First ionization energy
- thulium: 597 kJ/mol
- ytterbium: 603 kJ/mol